DFT results

| Crystal | Space group | Case | Theory | Remark | Result | observed |
|---|---|---|---|---|---|---|
| cubic Ni₇Ag | Fm3̄m, cubic | - | EAM (force field) | - | lowest zone-center optical phonon frequency (negative if imaginary) 97.02 cm^-1 | - |
| rhombohedral Ba₉Y₂Si₆O₂₄ | R3̄, rhombohedral | - | HSE06 | - | ε_inf 3.14; refraction index 1.77; n_max − n_min 0.022; normal-incidence reflectivity from ε∞ 0.078; electronic contribution to the polarizability 64.3 Å³ per formula unit | - |
| cubic ScHf₃C₄ | Pm3̄m, cubic | - | r2SCAN | - | electron-phonon resistivity at 300 K 8 μΩ cm | - |
| rhombohedral Al₇P₂As₂Sb₃ | R3m, rhombohedral | - | r2SCAN | - | calculated smallest direct gap 0.871 eV | - |
| tetragonal Ca₂UF₈ | I4/mmm, tetragonal | - | r²SCAN+U | - | average volume per atom 15 Å³/atom | - |
| C6H3I3 | P212121 | at 6 GPa | PET-MAD-S 1.6+D3(BJ) (machine-learned potential) | without LO-TO splitting | highest Γ-point phonon frequency 3246 cm^-1 | - |
| double perovskite Ca₂MnWO₆ | - | - | r²SCAN+U | - | mean on-site interatomic force constant (IFC) for Ca 123 N/m; mean on-site interatomic force constant (IFC) for Mn 142 N/m; mean on-site interatomic force constant (IFC) for W 611 N/m; mean on-site interatomic force constant (IFC) for O 200 N/m | - |
| monoclinic Fe₅O₈ | C2/m, monoclinic | for T = 300 K | r²SCAN+U | - | wavenumber below which vibrational modes carry 50% of the heat current 74 cm^-1; wavenumber below which vibrational modes carry 90% of the heat current 221 cm^-1 | - |
| SrBe2Si2O7 | Pmn21 | - | G₀W₀@r²SCAN (with r²SCAN's spin-orbit coupling added) | - | calculated lowest direct energy gap at the G0W0 level including spin–orbit interaction 9.29 eV; calculated difference between the direct and fundamental band gaps (G0W0+SOC) 0.40 eV | - |
| Lu2HfTi3Ga3N3 | Cm | - | r2SCAN | - | formation energy from the elements -1.3 eV atom⁻¹ | - |
| orthorhombic MgIn₂S₄ | Imma, orthorhombic | - | r2SCAN | - | magnetic moment per atom 0.0 μB per atom | - |
| orthorhombic FeAl₃Si₂ | Pbcn, orthorhombic | silicon-site arsenic (As_Si), 1 of 8 replaced | r2SCAN | - | lattice constant a 6.038 Å; cell length b 6.030 Å; c-axis length 9.463 Å; average distance from the dopant site to its 9 nearest neighbors 2.672 Å; volumetric strain based on volume per atom 0.955 % | - |
| wurtzite HgSe | - | - | r2SCAN | - | bulk modulus B0 50 GPa | HgSe (zinc blende, F-43m): bulk modulus = 51.6 GPa (high-pressure elastic constant measurement) |
| tetragonal BaGa₄Al₃ | P4/mmm, tetragonal | aluminum-site zinc (Zn_Al) (8-fold site), with 4.17% zinc | r2SCAN | - | N(E) within ~0.4 eV of EF 0.263 states/eV per atom | - |
| tetragonal Li₂NdGdF₈ | I4̄, tetragonal | - | r2SCAN | - | formation energy from the elements -4.0 eV atom⁻¹ | - |
| orthorhombic La₂In₃Sn₃ | Pmmm, orthorhombic | - | r2SCAN | - | density of states at the Fermi energy 0.49 per eV per atom | - |
| tetragonal CaHfPt | P4/nmm, tetragonal | - | r2SCAN | - | calculated band-gap energy (incl. SOC) 0.00 eV | - |
| monoclinic RbNaMgO₂ | C2/c, monoclinic | - | PBEsol | - | lowest zone-center optical phonon frequency (negative if imaginary) 53.73 cm^-1; ⟨ε∞⟩ 3.103; orientationally averaged refractive index in the long-wavelength limit 1.762 | - |
| CrB-type VB | - | - | r²SCAN+SOC | The undoped crystal's own electrons and holes change the coefficient by 10 μV/K or more up to 10²¹ per cm³ at 300 K, up to 10²¹ at 600 K and up to 10²¹ at 900 K, and the second set's often at heavier doping and lower temperature too. Those values, of which some even have their sign reversed, hang on the overlap, and on giving electrons and holes the same relaxation time. r2SCAN can close a real gap. HSE06 gives these bands no gap | intrinsic σ/τ along c at 300 K 380 ×10¹⁸ per Ω m s; intrinsic σ/τ along c at 600 K 370 ×10¹⁸ per Ω m s; intrinsic σ/τ along c at 900 K 360 ×10¹⁸ per Ω m s | - |
| trigonal Ga₂InN₂As | P3m1, trigonal | - | r2SCAN | - | ρλ along the c-axis 126.3 10⁻¹⁶ Ω m² | - |
| monoclinic Sr₃Be₂O₅ | P2₁/c, monoclinic | - | r²SCAN shifted to the HSE06 gap | - | photon energy at which the direct absorption coefficient reaches 1 μm⁻¹ 5.72 eV; calculated excess of the optical onset over the energy gap 0.27 eV; photon energy at which the direct absorption coefficient reaches 10 μm⁻¹ 6.60 eV; coefficient of direct absorption for 589 nm light 0.00 per μm; ideal solar cell efficiency for a 0.5 μm thick absorber with direct absorption only 0.0 % | - |
| orthorhombic Ag₂SiO₃ | P2₁2₁2₁, orthorhombic | conduction electrons | r²SCAN+SOC | The undoped crystal's own electrons and holes change the coefficient by 10 μV/K or more up to 10¹⁸ per cm³ at 900 K, and the second set's often at heavier doping and lower temperature too. Those values hang on the gap, and on giving electrons and holes the same relaxation time. r2SCAN usually makes a gap too narrow. HSE06 gives these bands a gap of 2.00 eV | S at carrier concentration 1e+18 cm⁻³ and T = 300 K -407 uV/K; S at carrier concentration 1e+19 cm⁻³ and T = 300 K -216 uV/K; S at carrier concentration 1e+20 cm⁻³ and T = 300 K -69 uV/K | - |
| RbThSe2F | P21/m | F migration by the interstitial mechanism, charge: -1, path: the easiest that leads in all three directions | r²SCAN+rVV10 on a learned potential's paths | - | migration energy for three-dimensional diffusion 1.39 eV | - |
| monoclinic Sr₂Pt₂Bi₃ | C2/m, monoclinic | - | r²SCAN+rVV10 | - | imaginary part of the interband dielectric function at 0.5 eV 77; imaginary part of the interband dielectric function at 0.75 eV 40; imaginary part of the interband dielectric function at 1 eV 27; imaginary part of the interband dielectric function at 1.25 eV 23; imaginary part of the interband dielectric function at 1.5 eV 22; imaginary part of the interband dielectric function at 2 eV 20 | - |